Values from experiment

composition, source, unit-cell volume [Å³]
"DyAgSn (P63mc, Z = 2, Guinier X-ray powder diffraction)", experimental, 139.5
"Er6Zn23 (Fm-3m, Z = 4, diffraction)", experimental, 2015